Simulation summary

Formula	Space group	Theory	B_0 [GPa]	observed
orthorhombic K2Fe2Cl7	Imma	r²SCAN+U+rVV10	33	-
monoclinic Ni2CrSe6	C2/m	r²SCAN+rVV10	47	-
orthorhombic CaHfO3	-	r2SCAN	170	-
Mg48Si34O85(OH)62	Pm	RPBE	49	-
orthorhombic MoCu2B4	Immm	PET-OMat-S (machine-learned potential)	210	-
tetragonal Mn2FeAl3	P4/mmm	r2SCAN	120	-
tetragonal BaAgTeF	P4/nmm	r²SCAN+rVV10	49	-
Cr2GeC MAX phase	P63/mmc	r²SCAN, Reuss's bound at 300 K	112	bulk modulus 169 GPa (powder, synchrotron XRD in a diamond anvil cell to 48 GPa)
orthorhombic Pt2Cu5Ge	Pbam	r2SCAN	182	-
rhombohedral MgMn4O8	R-3m	r²SCAN+U	106	-
hexagonal close-packed La	-	r2SCAN	24	La (dhcp, P63/mmc): bulk modulus 24 GPa
rhombohedral Ti4MoC5	R-3m	r2SCAN	282	-
monoclinic Ca4Cu2Zn3	C2/m	r2SCAN	38	-
WNi3	I4/mmm	r2SCAN	274	-
SnAs2	Pa-3	r²SCAN+rVV10	66	-
cubic NbVMn2	Fm-3m	r2SCAN	98	-
cubic RbF	Pm-3m	r2SCAN	37	RbF (NaCl structure, Fm-3m): bulk modulus 26.2 GPa (298 K, adiabatic)
cubic MnCoNiSi	F-43m	r2SCAN	193	-
cubic ZrTi3Re4	Im-3m	PBEsol	234	-
tetragonal SnSb5Te4	I4/mmm	r²SCAN+rVV10	53	-
tetragonal TaCo3Zn2	P4/mmm	PET-OMat-S (machine-learned potential)	165	-
orthorhombic BaAuO2	Cmmm	r2SCAN	86	-
rhombohedral HfInSe2	R-3m	PBEsol	37	-
Ti4FeRh	P4/mmm	PET-OMat-S (machine-learned potential)	151	-